Simulation summary

[DFT (r2SCAN)] orthorhombic LaInO3, -0.75% uniaxial strain parallel to [100]: volume = 14.0 Å^3/atom [experimental value: unstrained LaInO3 (Pnma): volume = 13.97 Å³/atom (295 K, diffraction)]